When Y2RhAg in Fm-3m is calculated with DFT-PBEsol, the computed band gap is 0.00 eV.
When CsRbOsO2F4 in Cm (-3% biaxial strain parallel to (001)) is calculated with SOGGA11, the computed band gap is 1.44 eV.
We ran hybrid DFT (HSE06) on K3Ag2VCl9 in P-3m1 and found that its computed band gap is 0.00 eV.
When In4Bi in P-3m1 is calculated with hybrid DFT (HSE06), the computed band gap is 0.00 eV.
We ran DFT (r2SCAN) on Ba(BF4)F in Pmn21 and found that its computed band gap is 8.70 eV.
We ran hybrid DFT (HSE06) on Pt2CuAl in Pmmm and found that its computed band gap is 0.00 eV.
Experimentally, BeSe (F-43m) has a band gap of 4.2 eV. We ran r²SCAN+rVV10 on BeSe in P63/mmc and found that its computed band gap is 0.74 eV.
When Bi2CuFeO6 in R3 is calculated with hybrid DFT (HSE06), the computed band gap is 1.31 eV.
In experiments on ZrSiO4 (I41/amd), the band gap is 7.1 eV (estimate from synchrotron-excited luminescence spectra). When ZrSiO4 in I41/amd is calculated with hybrid DFT (HSE06), the computed band gap is 6.47 eV.
When Zn4Te3S in P-43m is calculated with DD-r²SCANH with spin-orbit coupling, the computed band gap is 2.05 eV.
When Sc3CoPt2 in P4/mmm is calculated with BEEF-vdW, the computed band gap is 0.00 eV.
We ran DFT (r2SCAN) on Al7In in Fm-3m and found that its computed band gap is 0.00 eV.
We ran hybrid DFT (HSE06) on BaVTeO6 in P-31c and found that its computed band gap is 3.17 eV.
When Sc2Ag2Ga3 in Cmcm is calculated with DFT (r2SCAN), the computed band gap is 0.00 eV.
We ran hybrid DFT (HSE06) on Rb5CrCl8 in Cmmm and found that its computed band gap is 4.26 eV.
We ran hybrid DFT (HSE06) on Ca2InS4 in P-1 and found that its computed band gap is 2.71 eV.